Calculated properties

HgBeS2 (space group Cm); r²SCAN; calculated electronic band gap: 1.49 eV
Ta-Pt-Pd compound Ta2PtPd (space group Amm2, #38), with the lattice vectors of Zr2PtPd; optB88-vdW; density of states within about 0.2 eV of the Fermi energy: 1.296 states/eV per atom; Fermi-surface average of vF: 2.249 10⁵ m/s
MoAs2 (molybdenum diarsenide) (space group C2/m, #12), +4.5% strain along the [001] axis, no transverse cell relaxation; MACE-MPA-0 (machine-learned potential); lowest zone-center optical phonon frequency (negative if imaginary): 124.8 cm⁻¹
YbCePo3 (space group Cmcm, #63); r2SCAN+rVV10 (remark: Three compounds that might be among its lowest competing phases, CeYb2Po4 (structure by analogy, space group I-42d, with 14 atoms in its primitive cell), CeYb3Po6 (structure by analogy, space group P2_1/m, with 20 atoms in its primitive cell) and Ce10Po19 (structure by analogy, space group P4_2/n, with 58 atoms in its primitive cell), went uncalculated, so the energy above the hull may be too low); E above hull: 63 meV per atom
cubic Ar(100) on an α-B6O(10-11) substrate, lattice match 3; r2SCAN+rVV10 with HSE06 band edges; valence band offset (film relative to the substrate): -4.44 eV; conduction band offset (film relative to the substrate): 3.16 eV
calcium rhodium aluminum silicide (Ca3RhAl3Si2) (space group P-62m, #189); r²SCAN; lightness (L*): 75; a* value: -2; yellowness (b*): 4; chroma (C*ab): 5
C (space group Fd-3m), Pt on C's site; HSE06; ε(2−/−) − Ev: 5.10 eV; Ec − ε(2−/−): 0.20 eV
magnesium vanadium oxide (MgV4O10) (space group Amm2, #38), temperature: 300; Boltzmann equation in r2SCAN+U; mean fractional phonon linewidth ⟨Γ/ω⟩ at room temperature from r²SCAN+U: 4.2 %
Ca-Sc-Sn compound Ca3ScSn12 (space group P4/mmm, #123); r²SCAN; average volume per atom: 26.0 A^3/atom
Mg-Cu-Bi compound Mg2Cu3Bi (space group R-3m, #166); vdW-DF-cx; average volume per atom: 17.9 A^3/atom
CuTi4S8 (space group F-43m); r²SCAN; spectral position of the reflectivity minimum: 620 nm; reflectance at the dip: 32 %
Bi2AlSe2BrCl4 (space group P-1); HSE06; calculated smallest direct band-gap energy Eg,dir: 2.32 eV; calculated energy gap including spin-orbit interaction: 1.12 eV; calculated lowest direct energy gap with spin–orbit effects: 1.62 eV
Hf-Ru-Sn compound HfRuSn (space group F-43m, #216); GGA-PBEsol; formation energy: -0.31 eV/atom
potassium rhodium selenide (KRhSe2) (space group R-3m, #166); PET-OMat-S (machine-learned potential); lowest zone-center optical phonon frequency (negative if imaginary): 94.85 cm⁻¹; average κL at room temperature: 4.199 W/m-K; κph(300 K) perpendicular to the c axis: 5.511 W/m-K; κL,c(300 K): 1.573 W/m-K; average lattice thermal conductivity of the isotopically pure crystal at room temperature: 4.264 W/m-K
iridium ruthenium oxide (IrRuO4) (space group P21/c, #14); r²SCAN; crystallographic density Dx: 10.26 g/cm³; average nearest-neighbor distance ⟨dNN⟩: 1.984 Å; lattice parameter along the a axis: 4.874 Å; unit cell dimension b: 4.873 Å; c: 4.870 Å; conventional-cell β: 90.02 °
LaIn2Sb (space group P4/mmm); r2SCAN+rVV10; D(EF) with spin-orbit interaction: 0.51 per eV per atom
iron boride (Fe5B6) (space group Cmmm, #65), u: 6.6, j: 0.41, double counting: fixed, bands: pbesol, kelvin: 600; PBEsol+DMFT at 600 K with U = 6.6 eV, J = 0.41 eV and a fixed double counting; smaller of the magnetic-ion shares of the valence and conduction band edge states in DMFT, taken as 0 when no gap exists or a wide band sets it: 0.00 %
AgLa3GeSe7 (space group P63, #173); r2SCAN+rVV10; E above hull: 0.0 meV per atom; cohesive energy per atom: 4.87 eV/atom; crystallographic density Dx: 6.14 g/cm³
AlCaSiH (space group P3m1, #156); r²SCAN; root mean square atomic displacement (H, ∥ c, 298 K): 0.139 Å; rms displacement of H perpendicular to c at 298 K: 0.164 Å
Ba3IrC3N3 (space group P63/m, #176), electrons; HSE06 with spin–orbit coupling; 600 K Seebeck coefficient when doped to 1e+18 carriers per cubic centimeter: -538 μV K⁻¹; 600 K Seebeck coefficient when doped to 1e+19 carriers per cubic centimeter: -341 μV K⁻¹; 600 K Seebeck coefficient when doped to 1e+20 carriers per cubic centimeter: -160 μV K⁻¹
C16H4F10N4 (space group P-1, #2); r2SCAN+rVV10; 45 component of the elastic stiffness tensor in Voigt notation: 1.8 GPa; 46 component of the elastic stiffness tensor in Voigt notation: 0.3 GPa; 56 component of the elastic stiffness tensor in Voigt notation: 2.7 GPa
Cd0.625Zn0.375Se/Hg0.3125Zn0.5625Cd0.125S0.625Se0.1875Te0.1875 heterojunction, (001) orientation, at the in-plane lattice constant of InP; HSE06 with spin–orbit coupling; conduction band offset (second layer relative to the first layer): -0.163 eV; valence band offset (first layer relative to the second layer): -0.190 eV; calculated band gap Eg of the first layer: 1.62 eV; calculated band gap Eg of the second layer: 1.27 eV
zinc beryllium selenide (ZnBeSe2) (space group I-42d, #122); a hybrid's calculation of manganese's light (HSE06 ΔSCF on r2SCAN+U's structure, scaled to measurement); photon energy of Mn(II) emission: 2.09 eV
copper tin fluoride (CuSnF6) (space group C2/c, #15); r²SCAN; bulk modulus divided by modulus of rigidity: 1.58; P-wave velocity VP: 3.98 km/s; transverse elastic wave velocity vt: 2.33 km/s; mean sound velocity vm: 2.59 km/s; Debye temperature: 329 K; κ_min: 0.88 W/m-K